{"formula": "monoclinic LaB2C4", "sg": "C2/c", "xc": "PBEsol, quasi-harmonic to first order, at constant pressure, with the electrons' part, if any", "constant-pressure heat capacity at 300 K calculated with PBEsol [J/(mol K)]": 86.1}
{"formula": "cubic Th4Ge3", "sg": "I-43d", "xc": "PBEsol, quasi-harmonic to first order, at constant pressure, with the electrons' part, if any", "constant-pressure heat capacity at 300 K calculated with PBEsol [J/(mol K)]": 175.0}
{"formula": "tetragonal LuPd2Si2", "sg": "I4/mmm", "xc": "DFT-PBEsol", "wavenumber of the lowest-lying optical phonon at the Brillouin zone centre (negative if imaginary) [cm^-1]": 101.1, "average linear CTE at 300 K [×10⁻⁶ K⁻¹]": 10.91, "macroscopic Grüneisen parameter at 300 K": 2.008, "Cp at 300 K [J/(mol K)]": 117.45, "standard entropy at 298.15 K [J/(mol K)]": 161.65}
{"formula": "hexagonal LiI", "sg": "P63/mmc", "case": "temperature: 300", "xc": "self-consistent phonons (a learned potential corrected by PBEsol, on DFT's structure as the potential relaxed it when warm)", "lattice vibrational contribution to the entropy at 300 K within SCPH on a PBEsol-corrected potential [J/(mol K)]": 82.0, "SCPH phonon stabilisation temperature with an interatomic potential corrected to PBEsol [K]": 0.0, "experimental value": "LiI (Fm-3m): standard entropy 85.77 J/(mol K) (298.15 K)"}
{"formula": "tetragonal Li2TlAlS4", "sg": "I-42m", "xc": "PET-OMAD, quasi-harmonic to first order, at constant pressure (on a structure that the potential relaxed and DFT didn't)", "MLIP-predicted specific heat at constant pressure at 300 K [J/(mol K)]": 174.4}
{"formula": "cubic LiNiH3", "sg": "Pm-3m", "xc": "r²SCAN, harmonic, at constant volume", "CV(298 K) from r2SCAN harmonic phonons [J/(mol K)]": 69.0}
{"formula": "cubic ZnSe", "xc": "PET-OMAD-S (machine-learned potential)", "average linear CTE at 300 K [×10⁻⁶ K⁻¹]": 6.905, "macroscopic Grüneisen parameter at 300 K": 0.738, "Cp at 300 K [J/(mol K)]": 47.54, "standard entropy at 298.15 K [J/(mol K)]": 72.44, "experimental value": "linear thermal expansion coefficient 7.1 10⁻⁶/K (sphalerite), Grüneisen parameter 0.75 (high-temperature value, thermal expansion), heat capacity 49 J/(mol K) (polycrystal, CVD), standard entropy 16.8 cal/(mol K) (298 K)"}
{"formula": "hexagonal CuBr", "sg": "P63mc", "xc": "DFT-PBEsol", "wavenumber of the lowest-lying optical phonon at the Brillouin zone centre (negative if imaginary) [cm^-1]": 37.17, "average linear CTE at 300 K [×10⁻⁶ K⁻¹]": 10.80, "c-axis coefficient of thermal expansion (CTE) at 300 K [×10⁻⁶ K⁻¹]": 9.876, "macroscopic Grüneisen parameter at 300 K": 0.955, "Cp at 300 K [J/(mol K)]": 48.78, "standard entropy at 298.15 K [J/(mol K)]": 88.00, "experimental value": "CuBr (F-43m): linear thermal expansion coefficient 15.4 10⁻⁶/K (300 K), linear thermal expansion coefficient 15.4 10⁻⁶/K (300 K), heat capacity 54.6 J/(mol K) (300 K), standard entropy 96.1 J/(mol K) (298.15 K, evaluated compilation)"}
{"formula": "SrSnSiO5", "sg": "C2/c", "xc": "PBEsol, quasi-harmonic to first order, at constant pressure", "constant-pressure heat capacity at 300 K calculated with PBEsol [J/(mol K)]": 145.6}
{"formula": "inverse perovskite Sr3SnO", "xc": "PET-OMAD-S (machine-learned potential)", "average linear CTE at 300 K [×10⁻⁶ K⁻¹]": 17.90, "macroscopic Grüneisen parameter at 300 K": 1.675, "Cp at 300 K [J/(mol K)]": 122.05, "standard entropy at 298.15 K [J/(mol K)]": 197.35}
{"formula": "NaBiS2", "sg": "R-3m", "xc": "a learned potential, harmonic, on a structure that the potential relaxed and DFT didn't", "upper-to-lower edge frequency ratio of the lowest phonon band gap (machine-learning potential, 1 if no gap)": 1, "vibrational zero-point energy calculated with a machine learning force field [meV/atom]": 27.6, "vibrational entropy at 298 K by a learned potential [J/(mol K)]": 151.2}
{"formula": "orthorhombic ScRuSb", "sg": "Pnma", "case": "element: Sb", "xc": "r²SCAN, harmonic, at constant volume", "CV(298 K) from r2SCAN harmonic phonons [J/(mol K)]": 70.2}
{"formula": "InGa2AlAs4", "sg": "I-42m", "xc": "PET-OMAD-S (machine-learned potential)", "wavenumber of the lowest-lying optical phonon at the Brillouin zone centre (negative if imaginary) [cm^-1]": 58.18, "average linear CTE at 300 K [×10⁻⁶ K⁻¹]": 5.178, "macroscopic Grüneisen parameter at 300 K": 0.593, "Cp at 300 K [J/(mol K)]": 186.08, "standard entropy at 298.15 K [J/(mol K)]": 275.68}
{"formula": "trigonal SrCd2As2", "sg": "P-3m1", "xc": "PET-OMAD-S (machine-learned potential)", "wavenumber of the lowest-lying optical phonon at the Brillouin zone centre (negative if imaginary) [cm^-1]": 61.28, "average linear CTE at 300 K [×10⁻⁶ K⁻¹]": 14.62, "linear thermal expansion coefficient perpendicular to the c axis at 300 K [×10⁻⁶ K⁻¹]": 12.37, "c-axis coefficient of thermal expansion (CTE) at 300 K [×10⁻⁶ K⁻¹]": 19.13, "macroscopic Grüneisen parameter at 300 K": 1.389, "Cp at 300 K [J/(mol K)]": 123.25}
{"formula": "rhombohedral Sb", "sg": "R-3m", "xc": "PET-OMAD-S (machine-learned potential)", "wavenumber of the lowest-lying optical phonon at the Brillouin zone centre (negative if imaginary) [cm^-1]": 92.06, "average linear CTE at 300 K [×10⁻⁶ K⁻¹]": 10.80, "macroscopic Grüneisen parameter at 300 K": 0.885, "Cp at 300 K [J/(mol K)]": 24.62, "standard entropy at 298.15 K [J/(mol K)]": 45.14, "experimental value": "linear thermal expansion coefficient 10.88 10⁻⁶/K (290 to 373 K), Grüneisen parameter 0.95 (rhombohedral, 293 K), heat capacity 25.23 J/(mol K) (gray, 298 K), standard entropy 45.69 J/(mol K) (metal, 298 K)"}
{"formula": "orthorhombic VSBr", "sg": "Pmmn", "case": "double counting: following, kelvin: 600", "xc": "PBEsol+DMFT at 600 K", "minimum of the magnetic-ion character at the VBM and at the CBM (DMFT, 0 if gapless or if the gap is set by a wide band) [%]": 0.0, "electronic heat capacity coefficient by DMFT [mJ/(mol K²)]": 70.2}
{"formula": "rocksalt CaS", "sg": "Fm-3m", "case": "under an applied pressure of 3 GPa", "xc": "DFT-PBEsol", "average linear CTE at 300 K [×10⁻⁶ K⁻¹]": 10.87, "macroscopic Grüneisen parameter at 300 K": 1.369, "Cp at 300 K [J/(mol K)]": 46.06, "standard entropy at 298.15 K [J/(mol K)]": 53.02, "experimental value": "CaS (B1, Fm-3m) at ambient pressure: standard entropy 56.5 J/(mol K) (298 K); CaS (Fm-3m) at ambient pressure: heat capacity 47.4 J/(mol K) (300 K); CaS (rock salt, Fm-3m) at ambient pressure: linear thermal expansion coefficient 17 10⁻⁶/K (298 K)"}
{"formula": "chalcopyrite CuAlSe2", "sg": "I-42d", "xc": "DFT-PBEsol", "wavenumber of the lowest-lying optical phonon at the Brillouin zone centre (negative if imaginary) [cm^-1]": 62.24, "average linear CTE at 300 K [×10⁻⁶ K⁻¹]": 6.405, "macroscopic Grüneisen parameter at 300 K": 0.793, "Cp at 300 K [J/(mol K)]": 92.20, "standard entropy at 298.15 K [J/(mol K)]": 134.20}
{"formula": "NdRe2B2", "sg": "Fddd", "xc": "PET-OMat, quasi-harmonic to first order, at constant pressure (on a structure that the potential relaxed and DFT didn't)", "MLIP-predicted specific heat at constant pressure at 300 K [J/(mol K)]": 103.5}
{"formula": "trigonal Sm3Ga5SiO14", "sg": "P3", "case": "element: Sm", "xc": "r²SCAN, harmonic, at constant volume", "CV(298 K) from r2SCAN harmonic phonons [J/(mol K)]": 428}
{"formula": "rhombohedral Li2TiWO6", "sg": "R3", "xc": "PBEsol, quasi-harmonic to first order, at constant pressure", "constant-pressure heat capacity at 300 K calculated with PBEsol [J/(mol K)]": 192}
{"formula": "cubic HoPdPt4", "sg": "F-43m", "xc": "a learned potential, quasi-harmonic to first order, at constant pressure, on a structure that the potential relaxed and DFT didn't", "MLIP-predicted specific heat at constant pressure at 300 K [J/(mol K)]": 148.2}
{"formula": "spinel CoCr2O4", "sg": "Fd-3m", "xc": "harmonic phonons (r²SCAN+U, with PBEsol+U's Born charges)", "ratio of upper to lower edge of the lowest phonon band gap (r2SCAN+U, 1 if no gap)": 1.02, "vibrational zero-point energy at the r2SCAN+U level [meV/atom]": 75.6, "vibrational entropy at 298 K (r2SCAN+U) [J/(mol K)]": 103.6, "phonon heat capacity at 298 K in the harmonic approximation (r2SCAN+U) [J/(mol K)]": 126.0, "experimental value": "standard entropy 126.8 J/(mol K) (spinel, 298 K), heat capacity 157.22 J/(mol K) (298 K)"}
{"formula": "zincblende ZnTe", "xc": "PET-OMAD-S (machine-learned potential)", "average linear CTE at 300 K [×10⁻⁶ K⁻¹]": 8.317, "macroscopic Grüneisen parameter at 300 K": 0.860, "Cp at 300 K [J/(mol K)]": 48.36, "standard entropy at 298.15 K [J/(mol K)]": 81.66, "experimental value": "linear thermal expansion coefficient 8.2 10⁻⁶/K (300 K), Grüneisen parameter 0.07 (zincblende, low-temperature limit, from thermal expansion), heat capacity 51 J/(mol K) (cubic, 300 K), standard entropy 81.94 J/(mol K) (298.15 K, adiabatic calorimetry)"}
{"formula": "cubic Laves phase LaIr2", "xc": "PET-OMAD-S (machine-learned potential)", "wavenumber of the lowest-lying optical phonon at the Brillouin zone centre (negative if imaginary) [cm^-1]": 52.73, "average linear CTE at 300 K [×10⁻⁶ K⁻¹]": 9.010, "macroscopic Grüneisen parameter at 300 K": 2.174, "Cp at 300 K [J/(mol K)]": 74.55, "standard entropy at 298.15 K [J/(mol K)]": 135.84}
{"formula": "trigonal BaCd2Sb2", "sg": "P-3m1", "xc": "DFT-PBEsol", "wavenumber of the lowest-lying optical phonon at the Brillouin zone centre (negative if imaginary) [cm^-1]": 38.97, "average linear CTE at 300 K [×10⁻⁶ K⁻¹]": 13.19, "macroscopic Grüneisen parameter at 300 K": 1.261, "Cp at 300 K [J/(mol K)]": 124.35, "standard entropy at 298.15 K [J/(mol K)]": 244.55}
{"formula": "rhombohedral BeGeF6", "sg": "R-3", "xc": "r²SCAN, harmonic", "upper-to-lower edge frequency ratio of the lowest phonon band gap (r2SCAN, 1 if no gap)": 1, "r2SCAN ZPE [meV/atom]": 66.9, "r2SCAN vibrational entropy at 298 K [J/(mol K)]": 141.6}
{"formula": "dolomite-type BaTi(BO3)2", "xc": "a learned potential, harmonic, on a structure that the potential relaxed and DFT didn't", "upper-to-lower edge frequency ratio of the lowest phonon band gap (machine-learning potential, 1 if no gap)": 1.15, "vibrational zero-point energy calculated with a machine learning force field [meV/atom]": 95.7, "vibrational entropy at 298 K by a learned potential [J/(mol K)]": 175}
{"formula": "zhangpeishanite (BaFCl)", "xc": "DFT-PBEsol", "wavenumber of the lowest-lying optical phonon at the Brillouin zone centre (negative if imaginary) [cm^-1]": 80.20, "average linear CTE at 300 K [×10⁻⁶ K⁻¹]": 21.93, "linear thermal expansion coefficient perpendicular to the c axis at 300 K [×10⁻⁶ K⁻¹]": 26.00, "c-axis coefficient of thermal expansion (CTE) at 300 K [×10⁻⁶ K⁻¹]": 13.78, "macroscopic Grüneisen parameter at 300 K": 1.817, "Cp at 300 K [J/(mol K)]": 73.47}
{"formula": "LiZnP", "sg": "F-43m", "case": "at 6 GPa", "xc": "PET-OMAD-S (machine-learned potential)", "wavenumber of the lowest-lying optical phonon at the Brillouin zone centre (negative if imaginary) [cm^-1]": 268.4, "average linear CTE at 300 K [×10⁻⁶ K⁻¹]": 12.80, "macroscopic Grüneisen parameter at 300 K": 1.434, "Cp at 300 K [J/(mol K)]": 64.08, "standard entropy at 298.15 K [J/(mol K)]": 67.50}
{"formula": "B2 NiAl", "xc": "DFT-PBEsol", "average linear CTE at 300 K [×10⁻⁶ K⁻¹]": 11.75, "macroscopic Grüneisen parameter at 300 K": 1.921, "Cp at 300 K [J/(mol K)]": 45.88, "standard entropy at 298.15 K [J/(mol K)]": 51.02, "experimental value": "linear thermal expansion coefficient 15 10⁻⁶/K, heat capacity 10.984 cal/(mol K) (298 K), standard entropy 12.93 cal/(mol K) (CsCl type, 298 K)"}
{"formula": "C15 SrIr2", "xc": "DFT-PBEsol", "wavenumber of the lowest-lying optical phonon at the Brillouin zone centre (negative if imaginary) [cm^-1]": 32.70, "average linear CTE at 300 K [×10⁻⁶ K⁻¹]": 12.91, "macroscopic Grüneisen parameter at 300 K": 2.898, "Cp at 300 K [J/(mol K)]": 77.37, "standard entropy at 298.15 K [J/(mol K)]": 130.98}